Laboratory data

KCuF3 (P4/mbm, down to 4.4 K, by neutron diffraction, on a sample of two mixed polytypes) | experimental | direction of the moments in the basal plane